Calculated properties

compound & space group & case & theory & remark & result & measured \\
\hline
Bi1 Ga1 Mg1 & P3m1 & - & r2SCAN+rVV10 & - & shear modulus of elasticity 15 GPa; E-modulus 41 GPa & - \\
Cr3 Ir2 Pt1 Zr6 & Cmmm & - & DFT-r2SCAN & - & average distance d_avg from Ir to the 14 nearest atoms 3.033 angstrom & - \\
Au1 N1 Sr2 Zn1 & P2₁/m & - & DFT-r2SCAN & - & mean atoms-in-molecules (AIM) basin volume for Sr 19.8 Å3; mean atoms-in-molecules (AIM) basin volume for Au 38.5 Å3; mean atoms-in-molecules (AIM) basin volume for Zn 19.1 Å3; mean atoms-in-molecules (AIM) basin volume for N 19.5 Å3 & - \\
O4 Ti1 V1 & I-4m2 & +1.5% biaxial strain in the (001) plane & PET-OMat-S (machine-learned potential) & - & V/N 12 Å^3/atom & - \\
amorphous Ge39Si13Se48 & - & - & r2SCAN+D3 & a learned potential made the glass & energy of formation -0.145 eV per atom & - \\
Ba1 Cu2 Se2 & Pnma & - & DFT-HSE06 & - & theoretical band-gap energy 1.7 eV & optical gap 1.8 eV (roughly, at room temperature, by optical transmission and diffuse reflectance, on a polycrystal) \\
Bi1 C1 Na2 O7 P1 & P2₁/m & - & DFT-r2SCAN & - & per-atom electron population of the occupied Bi(6s) states 1.8; occupied Bi 6s band center relative to the valence band maximum -8.24 eV; per-atom electron population of the occupied Bi(6p) states 1.3; occupied Bi 6p band center relative to the valence band maximum -4.03 eV; per-atom electron population of the occupied C(2p) states 1.4; occupied C 2p band center relative to the valence band maximum -5.83 eV & - \\
amorphous Ga73Si27 oxide & - & - & r2SCAN with HSE06's shift & a learned potential made the glass & refractive index n at λ = 633 nm 1.741 & - \\
Ca2Pt2Sn3 & C2/m & - & DFT-r2SCAN & - & theoretical band-gap energy 0.0 eV & - \\
HfO₂(100) [Pca2₁]/tetragonal KAlF₄(001) & - & - & r2SCAN+rVV10 & - & work of separation 0.29 J/m²; shortest interatomic distance across the interface 2.80 angstrom; interface dipole 0.77 eV & - \\
Eu3Ga5 & Cmcm & - & DFT-r2SCAN & - & V/N 23 Å^3/atom & Eu3Ga5 (Amm2): volume 24.16 Å³/atom (diffraction) \\
Nb2 W5 & R-3m & - & r2SCAN+SOC & - & electronic density of states near the Fermi level (within about 0.2 eV) 0.384 states/eV per atom & - \\
Bi2MgO4 & C2/m & Ni on Mg's site, in the growth that favours it most & r2SCAN with HSE06 band edges & - & defect formation energy of the +2 charge state for EF at the valence band edge -1.94 eV; defect formation energy of the +1 charge state for EF at the valence band edge -1.01 eV; defect formation energy of the -1 charge state for EF at the valence band edge 3.76 eV; defect formation energy of the -2 charge state for EF at the valence band edge 7.20 eV; defect formation energy of the -4 charge state for EF at the valence band edge 13.78 eV & - \\
Ni1 Sc6 Sn2 & P-62m & - & DFT-r2SCAN & - & ε2 at 3 eV excluding the intraband (Drude) term 12; ε2 at 5 eV excluding the intraband (Drude) term 7.6 & - \\
Fe1 Sc5 Zn4 & P4/mmm & - & DFT-r2SCAN & - & log-log slope of magnetic moment versus volume 1.37; B 80.0 GPa & - \\
Pu1 Se3 Tl2 & C2/m & - & r2SCAN+rVV10 & - & hull distance 15 meV atom⁻¹; atomisation energy per atom 3.80 eV per atom; crystallographic density Dx 8.26 g/cm^3; energy of formation including the spin-orbit interaction -1.012 eV per atom & - \\
Ca1 Ga1 In1 & P6₃mc & - & DFT-r2SCAN & - & bare intraband plasma frequency ħω_p 1.84 eV; minimum Drude plasma frequency over polarization directions 1.33 eV; ħω of the lowest plasmon 12.26 eV; total solar absorptance of an opaque surface 41 %; visible transmittance T_vis at a film thickness of 10 nm 9 %; width of the energy range where the principal components of Re ε differ in sign 0.00 eV & - \\
Ca1 In2 Sr1 Zn2 & P-3m1 & - & DFT-r2SCAN & - & Drude plasma frequency 3.86 eV; root-mean-square Fermi velocity 7.06 ×10⁵ m/s; figure of merit ρ0λ 24.8 ×10⁻¹⁶ Ω m²; ωp,min 3.75 eV; largest principal plasma frequency 3.91 eV; ρ0λ along the best axis 24.5 ×10⁻¹⁶ Ω m² & - \\
In4 Mg1 Rh1 & I4/mcm & - & DFT-r2SCAN & - & ε2 at 0.5 eV excluding the intraband (Drude) term 82; ε2 at 0.75 eV excluding the intraband (Drude) term 59; ε2 at 1 eV excluding the intraband (Drude) term 36; ε2 at 1.25 eV excluding the intraband (Drude) term 24; ε2 at 1.5 eV excluding the intraband (Drude) term 23; ε2 at 2 eV excluding the intraband (Drude) term 21 & - \\
Hf1 Se5 & Cmcm & neutral Se monovacancy (V(Se)) (6-fold site), 36-atom cell & r2SCAN+D3(BJ) & - & mean radial displacement of the defect's first coordination shell (positive outward) -0.163 angstrom; maximum displacement of a host atom from its unrelaxed position 0.533 angstrom & - \\
Cd2 Mg1 O6 U1 & P2₁/c & - & r2SCAN shifted to the HSE06 gap & - & n∞ 2.08; optical permittivity ε_opt 4.33; n at 589 nm 2.14; Δn (long-wavelength limit) 0.042; birefringence at 589 nm 0.044; V-number 27 & - \\
Ir2 Y1 Zr3 & Pmc2₁ & - & DFT-r2SCAN & - & mean atoms-in-molecules (AIM) basin volume for Y 15.8 Å3; mean atoms-in-molecules (AIM) basin volume for Zr 15.7 Å3; mean atoms-in-molecules (AIM) basin volume for Ir 32.7 Å3 & - \\
Nb1 Ru1 Ta2 & P4/mmm & - & DFT-r2SCAN & - & bare intraband plasma frequency ħω_p 5.81 eV; minimum Drude plasma frequency over polarization directions 5.76 eV; ħω of the lowest plasmon 15.44 eV; total solar absorptance of an opaque surface 35 %; visible transmittance T_vis at a film thickness of 10 nm 11 %; width of the energy range where the principal components of Re ε differ in sign 0.00 eV & - \\
cubic Ba₂MgWO₆(100)/cubic BaSnO₃(100) & - & - & r2SCAN+rVV10 & - & work of separation 3.01 J/m²; shortest interatomic distance across the interface 2.01 angstrom; interface dipole -1.97 eV & - \\